DFT results

formula, symmetry, system, theory, remark, theoretical VBM–CBM gap [eV], experiment
AlNiCo₂, Fm3̄m, +1.6% uniaxial strain along [111], WC, -, 0.00, -
ordered Zr₀.₅Ti₀.₅O₂, I4̄m2, 1 + 1 superlattice, RS-DDH, -, 3.96, "Zr0.5Ti0.5O2 (alloy, Pbcn): band gap 3.65 eV (diffuse reflectance at room temperature)"
rubidium selenide (Rb₂Se), Pnma, -, hybrid DFT (HSE06), -, 2.74, -
pyrochlore thulium titanate, -, -, hybrid DFT (HSE06), 4f levels left out, 4.51, -
TiZnNa₂O₄, I4̄, -, hybrid DFT (HSE06), -, 5.16, -
AlCoTi(001), Cmcm, 4.0 Å film, DFT (r2SCAN), -, 0.00, -
MgBe₃S₃Se, P3m1, -, r²SCAN+SOC, -, 3.52, -
aluminum nitride (AlN), Fm3̄m, +0.8% uniaxial strain along [111], PBE0, -, 6.61, "unstrained AlN (2H, P63mc): band gap 6.2 eV (direct)"
CaWON2, P1, -, DFT (r2SCAN), -, 1.07, -
CdHg3STe3, Amm2, +2% biaxial strain in the (001) plane, DFT (r2SCAN), -, 0.00, -
Ga₂Au₂Ni, P3m1, -, HISS, -, 0.00, -
Al3P2As, Imm2, -, rSCAN, -, 1.80, -
TcRb₂I₂Br₄, C2/m, -, hybrid DFT (HSE06), -, 2.31, -
HgPbTe₂, C2/m, R-3m order, hybrid DFT (HSE06), -, 0.00, -
ZrPbO₄, I4₁/a, -, DFT (r2SCAN), -, 2.05, -
CsMoO₁₁N₃, C2, -, hybrid DFT (HSE06), -, 4.42, -